VWCl₆ (P-31m, No. 162)
functional: r²SCAN+U+rVV10
mean atomic volume: 25 A^3/atom

C₁₀H₈N₂S₂ (P2₁/c, No. 14)
functional: rVV10
mean atomic volume: 11 A^3/atom
observed: volume 10.94 Å³/atom (153 K, diffraction)